[r²SCAN] InRuO4 (space group P2/c, no. 13): shear modulus = 75 GPa, Young's modulus = 199 GPa
[r2SCAN+U] Y2FeNpO8 (space group Cmmm, no. 65): energy above hull = 123 meV/atom, density = 6.05 g/cm³, formation energy with spin-orbit coupling = -3.004 eV/atom
[r²SCAN] HfTiCN (space group R3m, no. 160), at 7.5 GPa: lattice constant a = 3.118 Å, lattice constant c = 15.22 Å, density = 9.809 g/cm³, mean distance to the nearest neighbour = 2.182 Å, mean distance from the Hf site to its 6 nearest neighbours = 2.236 Å
[r²SCAN] Ta3Nb2Au2 (space group P-1, no. 2): states at the Fermi level per eV per atom of its element (Ta 5d) = 0.85, states at the Fermi level per eV per atom of its element (Nb 4d) = 0.74, states at the Fermi level per eV per atom of its element (Au 5d) = 0.18
[r²SCAN] antifluorite rubidium monoxide, at 1.5 GPa: volume = 24.4 Å³ per atom; vs measured: Rb2O (Fm-3m) at ambient pressure: volume = 25.52 Å³/atom (diffraction)
[r²SCAN] MnRhP2 (space group Pmc2_1, no. 26): plasma frequency = 2.55 eV, rms Fermi velocity = 2.97 ×10⁵ m/s, resistivity times mean free path = 24.3 ×10⁻¹⁶ Ω m², lowest plasma frequency = 2.21 eV, highest plasma frequency = 2.84 eV, resistivity times mean free path along best axis = 20.1 ×10⁻¹⁶ Ω m²
[GGA-PBEsol] BeZnTe2 (space group P3m1, no. 156): elastic Debye temperature = 265.6 K
[r2SCAN + SOC] spinel MgRh2O4, conduction electrons: highest power factor over relaxation time (300 K) = 20 ×10¹⁰ W/(m K² s), highest power factor over relaxation time (600 K) = 51 ×10¹⁰ W/(m K² s), highest power factor over relaxation time (900 K) = 83 ×10¹⁰ W/(m K² s)
[r2SCAN+rVV10] Sn4As3 (10-14) (space group R-3m, no. 166), top layer Sn, then As: tensile surface stress averaged over directions = 0.2 N/m
[r²SCAN] Mo2RhPt5 (space group Amm2): electrons per atom (filled shells, Mo 4d) = 5.1, band centre from the Fermi level (filled shells, Mo 4d) = -3.42 eV, electrons per atom (filled shells, Rh 4d) = 8.2, band centre from the Fermi level (filled shells, Rh 4d) = -2.91 eV, electrons per atom (filled shells, Pt 5d) = 8.9, band centre from the Fermi level (filled shells, Pt 5d) = -4.07 eV
[r²SCAN] Ti3AuH3 (space group Pm-3n, no. 223): unscreened plasma energy of free electrons = 3.30 eV, lowest plasmon = 12.99 eV, plasmonic quality −ε1/ε2 at 633 nm = 0.04, sunlight absorbed by an opaque piece = 43 %, daylight through a 10 nm film = 24 %, mean interband ε2 from 800 to 2500 nm = 36
[r2SCAN+rVV10] lizardite-1T (Mg3Si2O5(OH)4), at 300 K: cubic forces at classical thermal displacements percent of harmonic = 16